BaPt2As (I-42d)
functional: r²SCAN+rVV10
DOS at E_F with SOC: 0.35 per eV per atom

Cu2BeGeS4 (No. 82)
functional: DFT-r2SCAN
mass density: 4.08 g/cc
energy relative to competing phases: -1 meV atom⁻¹
cohesive energy (E_coh): 4.03 eV per atom

(101) Pt4NiAg surface (No. 123), d_slab = 10.7 Å
functional: HISS
calculated band-gap energy: 0.00 eV

InAlN2 (Pmc21), holes
functional: HSE06 with spin–orbit coupling
Seebeck coefficient at 900 K and a carrier concentration of 1e+18 cm⁻³: 732 uV/K
Seebeck coefficient at 900 K and a carrier concentration of 1e+19 cm⁻³: 534 uV/K
Seebeck coefficient at 900 K and a carrier concentration of 1e+20 cm⁻³: 340 uV/K
Seebeck coefficient at 900 K and a carrier concentration of 1e+21 cm⁻³: 174 uV/K

cubic Y2O3 (Ia-3), interstitial O next to interstitial O
functional: DFT-r2SCAN
remark: O_i–O_i(-4) is lower with its parts further apart
metastable transition level ε(3-/4-) measured from the VBM: 1.84 eV

Rb2CoTiS4 (No. 70)
functional: r²SCAN+rVV10 shifted to the HSE06 gap
optical absorption edge at 1 μm⁻¹ (direct transitions only): 2.83 eV
calculated absorption onset energy minus bandgap: 0.00 eV
optical absorption edge at 10 μm⁻¹ (direct transitions only): 3.06 eV
589 nm absorption coefficient due to k-conserving transitions: 0.00 per μm
theoretical maximum power conversion efficiency of a 0.5 μm thick solar cell from direct absorption: 6.0 %

Nb2Si (No. 140)
functional: DFT-r2SCAN
mean atomic volume: 16.3 Å3/atom

V4Mn5Al (No. 123)
functional: DFT-r2SCAN
net magnetization: 0.46 μB per atom

GePTe glass (atomic ratio Ge:P:Te = 36:13:51)
functional: r²SCAN+rVV10
remark: a learned potential made the glass
ρ: 5.239 g/cc
Young's modulus of elasticity: 29.030 GPa
mean coordination number: 2.883
average bond length: 2.630 Å
formation energy per atom (E_form): 0.071 eV per atom

rutile titanium(IV) oxide (No. 136), pair made of a Nb-on-Ti substitution and a Ti vacancy
functional: DFT-HSE06
remark: sensitive to the host's soft mode; the host may rearrange around Nb_Ti–v_Ti(0); the host may rearrange around v_Ti(0)
pair binding energy (neutral defects, isolated defects minus complex): 2.01 eV

WMoSe2Te2 (No. 8), 2D form, 2 layers thick
functional: evGW0@PBEsol
calculated direct gap E_g,dir: 1.638 eV

F-43m CdSe(110) on I-42d AgAlTe2(110)
functional: r²SCAN+rVV10
work of separation W_sep: 0.89 J/m^2
closest approach of atoms across the junction: 2.43 Å
interface dipole energy: -0.04 eV

akimotoite (magnesium metasilicate) (No. 148), antisite Mg on the Si sublattice
functional: r²SCAN with HSE06 band edges
remark: further charges may be stable
no. of unpaired electrons for defect charge -1: 1
no. of unpaired electrons for defect charge -2: 0.00

BiGeS4 (No. 18)
functional: DFT-r2SCAN
E_form: -0.35 eV per atom

YbVO4 (ytterbium vanadate) (No. 141)
functional: DFT-r2SCAN
energy above the hull (EAH): 0.0 meV atom⁻¹
cohesive energy (E_coh): 6.08 eV per atom
mass density: 6.20 g/cc

Sn2SbAs3 (Imm2), (001) surface
functional: r²SCAN+rVV10
surface energy γ: 0.65 J/m^2

LiCa3OsO6 (No. 167)
functional: DFT-r2SCAN
cohesive energy per atom with spin-orbit coupling (SOC): 5.49 eV per atom

ZnCN2 (R-3m), +1% uniaxial strain along [1-100]
functional: rev-vdW-DF2
mean atomic volume: 10.8 Å3/atom
lab value: unstrained ZnCN2 (I-42d): volume 13.16 Å³/atom (293 K, diffraction)

CsRbV2Cl8 (No. 148)
functional: DFT-HSE06
largest unsigned sphere-projected magnetic moment among vanadium sites: 1.66 μ_B

Cu3VS4(100) (P-43m) deposited on cadmium diphosphide (100) (Pna21)
functional: r²SCAN+rVV10
d_min (film–substrate): 2.33 Å

K3NaFe2O8 (No. 164)
functional: r²SCAN+U
max. atomic moment: 1.41 μ_B
μ_0M: 0.00 T
energy by which FM order is favored over the best competing order: -2 meV per magnetic atom

Cd4HgTe5 (No. 82)
functional: PET-OMAD-S (machine-learned potential)
c44: 18.67 GPa
Poisson's ratio ν_H in the Hill approximation: 0.357
polycrystalline longitudinal elastic wave velocity v_l: 3.035 km/s
speed of sound (shear waves, polycrystal): 1.431 km/s
Θ_D (elastic): 147.6 K

Zn8Ga2Al (C2/m)
functional: DFT-r2SCAN
optical absorption per unit volume of a small spherical particle in water between 400 and 700 nm: 5.8 μm²/μm³
optical absorption per unit volume of a small spherical particle in water between 700 and 1350 nm: 2.0 μm²/μm³

Li4CoCl6 (No. 9)
functional: r²SCAN+U
energy above the hull (EAH): 56 meV atom⁻¹
mass density: 2.05 g/cc

Sr2GaCmO5 (No. 69)
functional: DFT-r2SCAN
M_tot: 0.00 μB per formula unit

SnSi8C (No. 160), under 6 GPa pressure
functional: GFN1-xTB (tight binding)
DOS within ~0.2 eV of E_F: 0.231 states/eV per atom

(0001) Ba2AgP surface (No. 166)
functional: DFT-r2SCAN
surface energy γ: 0.36 J/m^2

Hf6CrAs2 (No. 189)
functional: DFT-r2SCAN
bare plasma frequency ω_pl: 2.10 eV
r.m.s. Fermi speed: 2.47 ×10⁵ m/s
resistivity–mean free path product (ρλ): 29.0 ×10⁻¹⁶ Ω m²
minimum plasma frequency: 1.35 eV
plasma frequency along the direction where it is highest: 3.09 eV
product of bulk resistivity and mean free path (ρ_0λ) along the optimal axis: 13.6 ×10⁻¹⁶ Ω m²

PdCu3Zn (No. 12)
functional: DFT-r2SCAN
d_NN(Cu–Cu): 2.38 Å
shortest Cu–Zn distance: 2.50 Å
shortest Pd–Zn distance: 2.52 Å

Rb2AuCl (No. 63), +1.2% strain applied along the [010] axis
functional: PET-OMAD-S (machine-learned potential)
lowest ω_opt(Γ) (< 0 if imaginary): 21.42 cm⁻¹

La2Cu3Ga5 (No. 115)
functional: DFT-r2SCAN
⟨V_Bader⟩(La): 22.3 Å³
⟨V_Bader⟩(Cu): 16.4 Å³
⟨V_Bader⟩(Ga): 18.7 Å³

2H-SiGe
functional: Tersoff (force field)
mean atomic volume: 21.3 Å3/atom